Task: estimate the r2SCAN+rVV10 result for monoclinic Cs₂La₂PaS₆ (cesium lanthanum protactinium sulfide) in C2/m, #12.
Answer: effective mass m_n* for electrons 14° away from [101] 1.4 m_0, electron mass parallel to the b-axis 2.8 m_0 and effective mass m_n* for electrons 5° away from [101̄] 3.2 m_0

Q: What does HSE06 hybrid DFT give for the point defect Sb_{Te} in monoclinic Tl₂TeO₃ in P2₁/c, #14?
A: The (1+/1-) CTL above the VBM is 1.17 eV and the (1+/1-) CTL below the CBM is 1.93 eV.

Measurements on HfPdSi (Pnma) find a volume of 16.05 Å³/atom (diffraction).
Task: estimate the PET-MAD-S 1.6 (machine-learned potential) result for orthorhombic HfPdSi (hafnium palladium silicide) in Pnma, #62.
Answer: cell volume per atom 16.0 Å3/atom

As measured, BiNbO4 (phase not stated) has a band gap of 3.5 eV.
Q: What does r2SCAN with spin–orbit coupling give for monoclinic BiNbO₄ (bismuth niobium oxide) in C2/c, #15?
A: The r2SCAN E_g w/ SOC is 2.37 eV.

Task: estimate the r2SCAN+rVV10 result for monoclinic C₁₂H₁₂CoO₆ in P2₁/c, #14.
Answer: electron effective mass at 10° from the a axis 1.5 m_0, electron m* at 10° relative to the a–b plane normal 14 m_0 and electron mass parallel to the b-axis 16 m_0

Task: estimate the r2SCAN meta-GGA result for hexagonal Ca₃GaN₃ (calcium gallium nitride) in P6₃/m, #176.
Answer: Froehlich coupling parameter of the electron polaron 0.781, E_b (electron polaron) 48 meV, electron-polaron mass m_pol 0.30 m_0 and ⟨ħω_LO⟩ 61 meV

Task: estimate the r2SCAN meta-GGA result for tetragonal intermetallic Zr₂ZnGa₉ in P4/mmm, #123.
Answer: ħω_p 5.89 eV, rms Fermi velocity ⟨v_F²⟩^(1/2) 6.83 ×10⁵ m/s, ρ·λ 10.9 ×10⁻¹⁶ Ω m², lowest Drude plasma frequency 5.32 eV, largest principal value of ω_p 6.15 eV and ρλ product along the best axis 10.0 ×10⁻¹⁶ Ω m²

Q: What does r2SCAN meta-GGA give for monoclinic intermetallic Zr₄CoRh₃ in Pm, #6?
A: The partial DOS of Zr 4d states at E_F per eV and Zr atom is 0.57, the partial DOS of Co 3d states at E_F per eV and Co atom is 0.37 and the partial DOS of Rh 4d states at E_F per eV and Rh atom is 0.17.

Task: estimate the HSE06 hybrid DFT result for a nearest-neighbor F_{O}–Va_{Ti} pair in rutile TiO₂ in P4₂/mnm, #136 (remark: sensitive to the host's soft mode; the host may rearrange around F_O–v_Ti(+1); F_O–v_Ti can rearrange into a lower defect).
Answer: (1+/3-) CTL above the VBM 1.07 eV and (1+/3-) CTL below the CBM 2.32 eV

Q: What does r2SCAN meta-GGA give for orthorhombic intermetallic CaPd₂Ag₁₀ in Fmmm, #69?
A: The unscreened Drude plasma frequency ħω_p is 5.74 eV, the minimum unscreened plasma energy over polarizations is 5.64 eV, the energy of the lowest plasmon mode is 7.18 eV, the localized surface plasmon resonance quality factor −ε_1/ε_2 at 633 nm is 1.5, the solar energy absorption of an opaque layer is 25 % and the visible light transmittance of a 10 nm film is 45 %.

Q: What does r2SCAN+rVV10 give for rhombohedral KPrS₂ (potassium praseodymium sulfide) in R3̄m, #166 (temp. 300 K)?
A: The median speed of heat-carrying phonons along the lowest-κ direction is 1.7 km s⁻¹ and the median τ of heat-carrying phonons along the direction of lowest κ is 25 ps.

Q: What does DFT (PBEsol) give for a (110)-oriented slab of intermetallic ZrPd₂In (ca. 9 Å thick, outermost indium exchanged for tin)?
A: The electronic density of states near the Fermi level (within about 0.2 eV) is 0.759 states/eV per atom.